Simulation summary

When tetragonal PdRuSc2 in P4/mmm, tetragonal is calculated with DFT-r2SCAN, the bulk modulus is 137 GPa.

When monoclinic AgMo6Te6 in C2/m, monoclinic is calculated with r2SCAN+rVV10, the shear modulus of elasticity is 18.0 GPa, the Young modulus is 46.5 GPa, the ν is 0.29, the theoretical density is 7.38 g/cm^3, the K is 29.3 GPa and the universal anisotropy index A^U is 7.2.

We ran r2SCAN with spin–orbit coupling on trigonal Br9Rb3Sb2 in P-3m1, trigonal and found that its S_undoped(900 K) with DOS scattering is 232 μV/K.

When hexagonal Hf3Sn in P6_3/mmc, hexagonal is calculated with DFT-r2SCAN, the heat of formation is -0.25 eV per atom.

When orthorhombic Pd3SbSr3 in Cmcm, orthorhombic is calculated with DFT-r2SCAN, the DOS at the Fermi level (SOC included) is 0.61 per eV per atom.

When monoclinic La6P5 in C2/m, monoclinic is calculated with r2SCAN+rVV10, the shear modulus of elasticity is 37.9 GPa, the Young modulus is 94.5 GPa, the ν is 0.25, the theoretical density is 5.04 g/cm^3, the K is 62.3 GPa and the universal anisotropy index A^U is 0.82.

When orthorhombic Fe2Mg3Sc2 in Cmmm, orthorhombic is calculated with DFT-r2SCAN, the average partial charge on scandium by Bader partitioning is 1.35 e, the average partial charge on magnesium by Bader partitioning is 0.20 e and the average partial charge on iron by Bader partitioning is -1.66 e.

In the lab, F2Mg (P42/mnm) shows a band gap of 12.4 eV (reflectance). We ran r2SCANh on α-PbO2-type F2Mg and found that its theoretical electronic band gap is 9.39 eV.

We ran DFT-HSE06 on tetragonal C2Ca in I4/mmm, tetragonal and found that its theoretical electronic band gap is 2.61 eV.

We ran DFT-HSE06 on a thallium atom occupying a silicon site in a-SiN1.333 (remark: this method failed its lab check in oxides; a learned potential made the glass; the carrier often lies away from the defect) and found that its site-to-site spread (1σ) of the (0/-1) transition level above the valence band maximum is 0.13 eV.

We ran vdW-DF3-opt2 on monoclinic BaCaPd in P2_1/m, monoclinic and found that its D(E) averaged from about 0.2 eV below to about 0.2 eV above E_F is 0.498 states/eV per atom.

We ran DFT-r2SCAN on trigonal ILiMnO6 in P312, trigonal and found that its m_n* parallel to the (001) plane is 1.8 m0 and its conduction-band effective mass along c is 9.5 m0.